Simulation summary

Calculations on γ-gallium(II) selenide with vdW-DF3-opt2 yield a computed electronic band gap of an unsupported layer of 1.89 eV. Calculations on Ga₄Ir₃RhLa₂ (P4̄m2, No. 115) with r2SCAN (remark: metallic, and in good metals electrons carry most of the heat) yield a Pugh ratio (K/G) of 3.65, a longitudinal speed of sound of 4.20 km s⁻¹, a shear wave velocity of 1.88 km s⁻¹, a mean sound velocity v_m of 2.12 km s⁻¹, a Debye temperature (Θ_D) of 237 K and a minimum lattice thermal conductivity κ_min of 0.62 W m-1 K-1. Calculations on Nb₂LiKO₆ (R3, No. 146) with r2SCAN (remark: doubtful) yield a harmonic average of the effective mass of holes over crystal directions of 2.432 m_0. Calculations on CoZnBaF₆ (C2/c, No. 15) with r²SCAN+U yield a C11 of 97.2 GPa, a C12 of 59.5 GPa, a C13 of 50.3 GPa, a C22 of 99.8 GPa, a C23 of 51.0 GPa and a C33 of 80.6 GPa. With r2SCAN, we obtain for PdCo₃Fe₂ (P4mm, No. 99) (at the lattice parameters of Fe₂Co₃Ni) a magnetic moment per atom of 1.87 μB/atom. Calculations on an atomically thin sheet of Mo₂SSe₂Te (Cm, No. 8) (1 ML) with r²SCAN+D3(BJ) (remark: doubtful) yield a conduction band minimum below the vacuum level of 3.66 eV. Calculations on C₅H₅Cl₃Ti (P2₁/m, No. 11) (0.5 GPa) with PET-OMat-S+D3(BJ) (machine-learned potential) yield an average volume per atom of 13.4 Å3/atom. As measured, C5H5Cl3Ti (P21/m) at ambient pressure has a volume of 14.71 Å³/atom (296 K, diffraction). Calculations on GaCuSr₂ (P2₁/m, No. 11) with r2SCAN yield an absorption cross section per unit volume of a small sphere in water from 400 to 700 nm of 29 μm²/μm³ and an absorption cross section per unit volume of a small sphere in water from 700 to 1350 nm of 7.1 μm²/μm³. With r2SCAN, we obtain for chalcopyrite ZGP (I4̄2d, No. 122) a lattice thermal conductivity along the a axis at 300 K from the Boltzmann transport equation with r2SCAN of 41.46 W m-1 K-1, a lattice contribution to the thermal conductivity along b at 300 K (Boltzmann transport, r2SCAN meta-GGA) of 41.46 W m-1 K-1, a c-axis lattice thermal conductivity at 300 K from the Boltzmann transport equation with r2SCAN of 41.46 W m-1 K-1, a phonon mean free path at 50% cumulative lattice thermal conductivity at 300 K (BTE, r2SCAN) of 502.1 nm, an isotopically pure average lattice thermal conductivity at 300 K (r2SCAN, BTE) of 45.06 W m-1 K-1 and a r2SCAN BTE 4ph share of heat-carrying phonon scattering at T = 300 K of 8.4 %. Experiment gives it a thermal conductivity of 35 W/(m K) (in the basal plane, 300 K) and a thermal conductivity of 36 W/(m K) (chalcopyrite, single crystal, along c). With PBEsol+DMFT, we obtain for W3VS5Se3 (Pm) a maximum long-time d-shell magnetic moment in the paramagnetic phase of 0.313 μB and a largest equal-time local magnetic moment of any d shell of 1.814 μB. With r²SCAN+rVV10, we obtain for U₂TlCs₃Se₆ (C2/m, No. 12) a first-neighbor distance r(U–Se) of 2.68 angstrom, a first-neighbor distance r(Tl–Se) of 3.22 angstrom and a first-neighbor distance r(Cs–Se) of 3.46 angstrom. Calculations on double perovskite RuTbSr₂O₆ (at T = 300 K) with r2SCAN yield a frequency below which phonons contribute 50% of κ_L of 60 1/cm and a frequency below which phonons contribute 90% of κ_L of 164 1/cm. Calculations on GeOSe (P21/c) with r²SCAN+rVV10 yield a Pugh ratio (K/G) of 1.46, a longitudinal speed of sound of 3.00 km s⁻¹, a shear wave velocity of 1.79 km s⁻¹, a mean sound velocity v_m of 1.98 km s⁻¹, a Debye temperature (Θ_D) of 212 K and a minimum lattice thermal conductivity κ_min of 0.47 W m-1 K-1. Calculations on RhRuMn₂ (P4/mmm, No. 123) with r2SCAN yield a DOS at the Fermi level of 0.59 per eV per atom. With PBEsol, we obtain for KBrI₆ (R3̄m, No. 166) a bulk elastic modulus of 10 GPa. Calculations on HgAgAu₅Pd₂ (P1̄, No. 2) (P1̄ chemical order, 0% hetero-pairs) with r²SCAN-L (remark: doubtful: it includes the strain energy of another functional's geometry) yield a ΔH_f of -0.06 eV/atom. With r²SCAN+rVV10, we obtain for IrCoNbSi₂ (I4̄m2, No. 119) (remark: doubtful: it includes the strain energy of another functional's geometry) a ΔH_f of -0.55 eV/atom. With r²SCAN with spin–orbit coupling, we obtain for Al₅P₃Se₃ (Pmm2, No. 25) an intrinsic a-axis conductivity normalised by the relaxation time τ at 600 K of 5.8e-05 ×10¹⁸ per Ω m s, an intrinsic a-axis conductivity normalised by the relaxation time τ at 900 K of 0.0063 ×10¹⁸ per Ω m s, an intrinsic b-axis conductivity per unit relaxation time (σ_b/τ) at T = 600 K of 2.5e-05 ×10¹⁸ per Ω m s, an intrinsic b-axis conductivity per unit relaxation time (σ_b/τ) at T = 900 K of 0.0021 ×10¹⁸ per Ω m s, an intrinsic σ/τ along c at 600 K of 3.3e-05 ×10¹⁸ per Ω m s and an intrinsic σ/τ along c at 900 K of 0.0030 ×10¹⁸ per Ω m s. With mBEEF, we obtain for Cr3Si-type NiV₃ (biaxial ε_∥ = +1.2%, (001) plane) a DOS within ~0.2 eV of E_F of 1.382 states/eV per atom. Calculations on ZrBa₂Se₂S₂ (I4/mmm, No. 139) with r²SCAN+rVV10 yield a centroid of the occupied S 3p PDOS (E_VBM = 0) of -2.53 eV. Calculations on Pt₅PdCa₈ (I4̄, No. 82) with r2SCAN yield a (ρλ)_max (worst transport axis) of 29.4 ×10⁻¹⁶ Ω m². With r2SCAN, we obtain for BeZnSrN₂ (Fmmm, No. 69) a crystallographic density D_x of 4.58 g/cc, a ΔE vs. competing phases of 90 meV/atom and an atomisation energy per atom of 4.07 eV/atom. With r2SCAN, we obtain for ordered W₀.₂₅Mo₀.₇₅ (Cmmm, No. 65) a real part of the dielectric function at 633 nm of 4.0 and an imaginary permittivity ε″ at 633 nm of 31. Calculations on an Ag monovacancy in Ag₅LaBa₂S₆ (C2/m, No. 12) (4i site at (0.36, 0, 0.04)) with r²SCAN with HSE06 band edges yield an acceptor ionization energy (0/-1) of 0.06 eV and a (0/-1) level's depth below the conduction band minimum of 2.19 eV.